First-principles data

crystal  symmetry  case  theory  volume [Å³ per atom]  experiment
N2H8AtCl  F-43m, #216  P = 1.5 GPa  BEEF-vdW  12  -
CuAlCl4  I-4  -  Hartree-Fock  35  CuAlCl4 (Pna21): volume = 25.06 Å³/atom (293 K, diffraction)
MoS2  P-6m2, #187  -  r2SCAN+rVV10  19  MoS2 (R3m): volume = 17.61 Å³/atom (diffraction)
Nb4W5  P-3m1, #164  -  MS-B86bl  17  -
In2Al2PAs3  P3m1, #156  -  HSE06 hybrid DFT  25  -
V2NiP3  C2/m, #12  -  r2SCAN meta-GGA  13  -
CsCl-type MnZn  -  -  HSE06 hybrid DFT  16  volume = 14.47 Å³/atom (diffraction)
CrSnO2  P63/mmc, #194  (11-20) biaxial strain, ε = +1.5%  DFT (PBEsol)  13  -
CaIn2Si2O8  P21/c  -  r2SCAN meta-GGA  14  -
Ta0.25Nb1.75O5  C2/c, #15  random-alloy phase  r2SCAN meta-GGA  12  -
K24Al2Si2Sb6P6Te  P-3, #147  -  r2SCAN meta-GGA  36  -
La2Tc3O9  Imma  -  HSE06 hybrid DFT  13  -